{"formula": "Sr4NiPdCu2", "sg": "Pmm2", "xc": "r2SCAN", "calculated density [g/cc]": 4.88, "energy above the convex hull of competing phases [meV per atom]": 49, "atomisation energy per atom [eV per atom]": 3.13, "DOS at EF [per eV per atom]": 0.48}
{"formula": "AcPt2Si2", "sg": "C2/m", "xc": "r2SCAN", "calculated density [g/cc]": 11.49, "energy above the convex hull of competing phases [meV per atom]": 65, "atomisation energy per atom [eV per atom]": 5.89, "DOS at EF [per eV per atom]": 0.42}
{"formula": "TiNbF8", "sg": "Cmmm", "xc": "HSE06", "theoretical E_gap [eV]": 1.9}
{"formula": "CuIr", "sg": "P4/mmm", "xc": "PET-OMAD-S (machine-learned potential)", "lowest Γ-point phonon frequency excluding acoustic modes (imaginary reported as negative) [cm⁻¹]": 163.7}
{"formula": "RhAl3", "sg": "Pm-3m", "xc": "PBE", "calculated density [g/cc]": 5.25, "energy above the convex hull of competing phases [meV per atom]": 169, "atomisation energy per atom [eV per atom]": 4.49, "DOS at EF [per eV per atom]": 0.33}
{"formula": "hexagonal LiSrPO4", "xc": "r²SCAN+rVV10", "calculated density [g/cc]": 3.52, "energy above the convex hull of competing phases [meV per atom]": 54, "atomisation energy per atom [eV per atom]": 5.59}
{"formula": "KLaS2", "sg": "R-3m", "lab value": "volume = 28.79 Å³/atom (300 K, diffraction)", "xc": "MACE-MPA-0 (machine-learned potential)", "average volume per atom [Å³/atom]": 30}
{"formula": "Fe2TiO5", "sg": "Cc", "xc": "r²SCAN+U", "magnetic moment per atom [μB/atom]": 0.0}
{"formula": "Nb2FeB2", "sg": "P4/mbm", "xc": "r2SCAN", "average volume per atom [Å³/atom]": 11}
{"formula": "NaMgSb", "sg": "P4/nmm", "case": "biaxially strained by -3.6% in the (001) plane, cell otherwise fixed", "xc": "PBE", "remark": "doubtful", "ε(0)": 15}
{"formula": "Al5BN6", "sg": "P31m", "xc": "PBEsol", "bulk modulus B [GPa]": 222}
{"formula": "In2ScN3", "sg": "P-3m1", "xc": "PBE", "lowest Γ-point phonon frequency excluding acoustic modes (imaginary reported as negative) [cm⁻¹]": 102.0}
{"formula": "rock-salt TiC", "sg": "Fm-3m", "case": "+3.38% shear strain between [110] and [001]", "lab value": "unstrained TiC (Fm-3m): resistivity = 58.8 μΩ cm (298 K)", "xc": "PBEsol", "electrical resistivity at 300 K [micro-ohm cm]": 12}
{"formula": "otavite (CdCO3)", "sg": "R-3c", "case": "-0.75% uniaxial deformation along [0001]", "xc": "PBEsol", "lowest Γ-point phonon frequency excluding acoustic modes (imaginary reported as negative) [cm⁻¹]": 85.36, "average κL at 300 K [W/m·K]": 4.044, "lattice thermal conductivity κL along c at 300 K [W/m·K]": 3.854, "average κL at 300 K (isotopically pure) [W/m·K]": 4.082}
{"formula": "Ti4Ag7Ga5", "sg": "P4/mmm", "xc": "r²SCAN+rVV10", "heat of formation [eV per atom]": -0.3}
{"formula": "CaAuSi", "sg": "P63/mmc", "xc": "r2SCAN", "heat of formation [eV per atom]": -0.7}
{"formula": "Mg5Au", "sg": "R32", "case": "neutral Mg vacancy (next to 2 Au and 10 Mg), 24-atom cell, Mg-rich", "xc": "PET-OMAD-S (machine-learned potential)", "defect formation energy [eV]": 0.7}
{"formula": "ZrBi", "sg": "Pm-3m", "xc": "r²SCAN+rVV10", "calculated density [g/cc]": 10.42, "energy above the convex hull of competing phases [meV per atom]": 195, "atomisation energy per atom [eV per atom]": 4.58, "DOS at EF [per eV per atom]": 1.05}
{"formula": "ordered In0.25Ga0.25Sc0.5N", "sg": "R3m", "xc": "PBE", "theoretical E_gap [eV]": 1.2}
{"formula": "Ag3GeS3Cl", "sg": "Cmc21", "xc": "a switching path (energies and Berry phases in r²SCAN)", "theoretical polarization switching field [MV/cm]": 53.7}
{"formula": "BaSr2As2", "sg": "P-3m1", "case": "compare: mixture", "xc": "RPBE", "V_RPBE [Å³/atom]": 38.40, "RPBE enthalpy of formation ΔHf at 0 K [eV per atom]": -1.086}
{"formula": "MgCdBeS3", "sg": "P3m1", "xc": "PBEsol", "Debye temperature from elastic constants [K]": 299.6}
{"formula": "beta-SiC", "case": "uniaxial strain ∥ [001]: -3%, transverse dimensions constant", "lab value": "unstrained SiC (β (cubic, diamond-type), F-43m): band gap = 2.2 eV", "xc": "LDA", "theoretical E_gap [eV]": 1.0}
{"formula": "AcPtP", "sg": "P213", "case": "(110) facet", "xc": "r2SCAN", "work function Φ [eV]": 2.1}